Cu2CrS4 [P-42m, No. 111] ((001)-plane biaxial strain: -2%) was studied in rVV10, where its atomic volume equals 20 Å^3/atom.

Within r2SCAN+rVV10, Cd5Ga2Se8 [I-4m2, No. 119] is found to have an atomic volume of 27 Å^3/atom.

Within r2SCAN+rVV10, CH3OSCl [P21/c, No. 14] is found to have an atomic volume of 13 Å^3/atom.

SrPdCu4 [P-6m2, No. 187] was studied in DFT-r2SCAN, where its atomic volume equals 16 Å^3/atom.

Within DFT-r2SCAN, Sc3Mg4Al [P4mm, No. 99] is found to have an atomic volume of 22 Å^3/atom.

Within DFT-r2SCAN, wurtzite ZnO [P63mc] (-2.4% biaxial strain in the (10-10) plane) is found to have an atomic volume of 12 Å^3/atom. As measured, unstrained ZnO (P63mc) has a volume of 11.90 Å³/atom (293 K, diffraction).

Within r2SCAN+rVV10, CdCl2 (cadmium chloride) [R-3m, No. 166] is found to have an atomic volume of 25 Å^3/atom. When it is measured, the volume is 24.94 Å³/atom (diffraction).

Within DFT-r2SCAN, ZrNi4Au [F-43m, No. 216] is found to have an atomic volume of 13 Å^3/atom.

Within DFT-PBEsol, Pt9Li2Ag [P-3m1, No. 164] is found to have an atomic volume of 14 Å^3/atom.

Within PBE+D3, SrB4O7 (strontium tetraborate) [Pmn21, No. 31] is found to have an atomic volume of 8 Å^3/atom. In experiments on it, the volume is 8.42 Å³/atom (diffraction).

MgTiCuIn [P4mm] was studied in DFT-r2SCAN, where its atomic volume equals 18 Å^3/atom.

Within DFT-r2SCAN, AgScTe2 [I-42d] is found to have an atomic volume of 34 Å^3/atom.

Within DFT-HSE06, CoPtGeSi [Pmc21] is found to have an atomic volume of 14 Å^3/atom.

Within r2SCAN+D3(BJ), TiSn2TaSe8 [P2/m, No. 10] is found to have an atomic volume of 25 Å^3/atom.

Within DFT-r2SCAN, Al2CTe [P-4m2, No. 115] is found to have an atomic volume of 19 Å^3/atom.

CsRbWO4 [I-4, No. 82] was studied in CHGNet 0.3.0+D3(BJ) (machine-learned potential), where its atomic volume equals 30 Å^3/atom.